Simulation summary

1. ZnN6 (space group P21/c), +2% biaxial strain in the (001) plane: r2SCAN+D3(BJ) volume 13.7 Å³ per atom
2. Ba2Ag4AuGa3 (space group No. 115): r2SCAN volume 23.8 Å³ per atom
3. CrC (space group No. 225), -0.8% isotropic strain within the (110) plane: LDA (remark: doubtful) volume 7.9 Å³ per atom
4. InTaF6 (space group No. 1): r2SCAN volume 16.3 Å³ per atom
5. MgSn4Se5 (space group No. 166), +1% isotropic strain within the (0001) plane: r2SCAN+SOC volume 26.3 Å³ per atom
6. MgVO3 (space group Cmcm), -1% uniaxial strain along [001]: HSE06 volume 13.7 Å³ per atom [experimental value: unstrained MgVO3 (Cmmm): volume = 13.88 Å³/atom (diffraction)]
7. Sr2TeBr2 (space group R-3m): r2SCAN+D3(BJ) volume 37.0 Å³ per atom
8. La5Sn3S (space group P63/mcm): r2SCAN volume 31.6 Å³ per atom
9. NaCaSiTe3 (space group No. 12): r2SCAN volume 32.9 Å³ per atom
10. Li3PaSe4 (space group No. 13): r2SCAN volume 22.2 Å³ per atom
11. CaSnTeO6 (space group P312): PBEsol volume 13.4 Å³ per atom
12. alpha-Cs3Sb2Cl9 (space group P-3m1): r2SCAN+rVV10 volume 32.1 Å³ per atom [experimental value: Cs3Sb2Cl9 (P321): volume = 33.68 Å³/atom (diffraction)]
13. ZrPdPtGe2 (space group No. 119): BEEF-vdW volume 17.7 Å³ per atom
14. Cd3Zn2SeS3Te (space group Cm): r2SCAN volume 25.1 Å³ per atom
15. ZrPtAu7 (space group No. 44): PBEsol volume 17.2 Å³ per atom
16. Sc3HfZn4 (space group P4/mmm): PBEsol volume 17.8 Å³ per atom
17. Be3ZnS3Te (space group No. 160): HSE06 volume 17.6 Å³ per atom
18. Fe5Co3 (space group No. 229): r2SCAN volume 11.4 Å³ per atom
19. tetragonal Ru2Ge3, +3% isotropic strain within the (001) plane: PET-OMat-S (machine-learned potential) volume 16.2 Å³ per atom [experimental value: unstrained Ru2Ge3 (P-4c2): volume = 14.76 Å³/atom (diffraction)]
20. CdPtF6 (space group No. 148): PBEsol volume 14.0 Å³ per atom [experimental value: volume = 13.82 Å³/atom (diffraction)]
21. Zr6Si2BC (space group No. 12), m/n superlattice, m = 1, n = 1: PBEsol volume 17.2 Å³ per atom
22. Y4Ni3Pd (space group No. 6): r2SCAN volume 20.7 Å³ per atom
23. Na2SrHgBr6 (space group No. 146): r2SCAN+rVV10 volume 30.9 Å³ per atom
24. Na4Li2PSb (space group No. 38): PBEsol volume 23.6 Å³ per atom
25. NbMoPd (space group P4/nmm), -1% biaxial strain in the (001) plane: TM volume 15.9 Å³ per atom
26. SbTe3 (space group No. 123): r2SCAN+rVV10 volume 31.3 Å³ per atom
27. Zr4V3CrGe4 (space group C2/m): HISS volume 16.4 Å³ per atom
28. La2Zn4InGa3 (space group P-4m2): r2SCAN volume 20.3 Å³ per atom
29. HfMnCoRh (space group No. 216): PET-OMat-S (machine-learned potential) volume 14.9 Å³ per atom
30. Nb2H (space group No. 12): PBEsol volume 12.5 Å³ per atom
31. Cd6MnO8 (space group Fm-3m): r2SCAN volume 13.2 Å³ per atom
32. Ca2CdO3 (space group No. 71): r2SCAN+D3(BJ)-ATM volume 14.2 Å³ per atom